8H-SiC [P63mc], -0.5% biaxial strain in the (0001) plane / DFT (PBEsol) (remark: without LO-TO splitting) / highest phonon wavenumber at q = 0 (without LO–TO splitting): 946 cm⁻¹; vs experimental value: unstrained SiC (3C (zinc blende), F-43m): highest zone-centre phonon = 797.5 cm⁻¹ (292 K, FTIR reflectance)
rhombohedral (CH6N3)(BF4) [R3m, No. 160] / r2SCAN+rVV10 / per-atom electron population of the occupied C(2p) states: 1.8 / C 2p-band center vs. VBM (occupied states): -5.93 eV / per-atom electron population of the occupied H(1s) states: 0.5 / H 1s-band center vs. VBM (occupied states): -7.22 eV / per-atom electron population of the occupied B(2p) states: 0.8 / B 2p-band center vs. VBM (occupied states): -6.35 eV
monoclinic SrCuAlS3 [P21/m, No. 11] / r2SCAN shifted to the HSE06 gap / index of refraction at 589 nm for light polarized 34° from the c-axis: 2.48 / refractive index at 589 nm for light polarized at 51° to a: 2.59 / index of refraction for b-polarized light (589 nm): 2.60
tetragonal MgNi2Si2 [I4/mmm, No. 139] / r2SCAN meta-GGA / imaginary part of the interband dielectric function at 3 eV: 7.3 / imaginary part of the interband dielectric function at 5 eV: 7.2
rhombohedral Sr2In3GaO8 [R-3m, No. 166] / DFT (PBEsol) (remark: doubtful) / hole effective mass mh* harmonically averaged over directions: 1.933 m0
orthorhombic Ba3AsP [Cmmm, No. 65] / r2SCAN+rVV10 / Bader volume averaged over Ba sites: 32.0 Å3 / Bader volume averaged over As sites: 50.2 Å3 / Bader volume averaged over P sites: 45.1 Å3
tetragonal InGaSb2 (100) [zincblende (110)] contacted by cubic Ca (110) / r2SCAN+rVV10 with HSE06 band edges (remark: this method failed a lab check: a barrier's change between two metals on one substrate) / electron barrier height: -0.167 eV / hole barrier height: 0.280 eV
monoclinic Li4HgGe2O7 [Cc, No. 9] / r2SCAN meta-GGA / net magnetization: 0.00 μB per atom
tetragonal Ti3Rh4Cu [P4/mmm, No. 123] / r2SCAN meta-GGA / L* value: 78 / a* (CIELAB colour): 0.00 / CIELAB yellow-blue coordinate b*: -4 / chroma (C*ab): 4
rhombohedral CdCN2 (cadmium carbodiimide) [R-3m, No. 166], interstitial N, equilibrated with the crystal's decomposition phases / r2SCAN with HSE06 band edges / defect formation energy at the valence band maximum (q = +1): 3.66 eV / defect formation energy at the valence band maximum (q = 0): 3.87 eV / defect formation energy at the valence band maximum (q = -1): 5.82 eV / defect formation energy at the valence band maximum (q = -2): 8.31 eV / defect formation energy at the valence band maximum (q = -3): 10.82 eV
chalcopyrite magnesium germanium diphosphide, interstitial H / r2SCAN, against HSE06's band edges / EC − ED: 0.59 eV / deepest defect level measured from the nearest band edge: 0.59 eV / acceptor level above the VBM: 1.52 eV / ΔE_form(H_i, q = +1) at the VBM: 0.44 eV
monoclinic Be3(PO4)2·2H2O [C2/c, No. 15] / r2SCAN meta-GGA / root-mean-square displacement of beryllium atoms along a at 298 K: 0.089 angstrom / root-mean-square displacement of beryllium atoms along b at 298 K: 0.087 angstrom / root-mean-square displacement of beryllium along the c axis at 298 K: 0.087 angstrom / root-mean-square displacement of hydrogen atoms along a at 298 K: 0.187 angstrom / root-mean-square displacement of hydrogen atoms along b at 298 K: 0.187 angstrom / root-mean-square displacement of hydrogen along the c axis at 298 K: 0.204 angstrom
Pt7Ni2 [P-31m], +0.8% biaxial strain in the (11-20) plane / DFT (PBEsol) (remark: without LO-TO splitting) / highest phonon wavenumber at q = 0 (without LO–TO splitting): 207 cm⁻¹
MnNiS4 [C2/m], sheet, 2 layers / DFT-LDA / cleavage energy: 0.49 J m⁻²
Sn2S3Se [C2/m] / r2SCAN+D3(BJ) / computed Eg: 1.02 eV
rhombohedral HgInAsSe [R3m, No. 160], As antisite on the Se site, under the most favorable growth conditions for the defect / r2SCAN+rVV10 with HSE06 band edges / formation energy with the Fermi level at midgap: 0.71 eV